| crystal | functional | bulk modulus [GPa] | measured |
|---|---|---|---|
| zinc-blende CoO | r2SCAN | 147 | CoO (Fm-3m): bulk modulus = 180 GPa (in the paramagnetic phase) |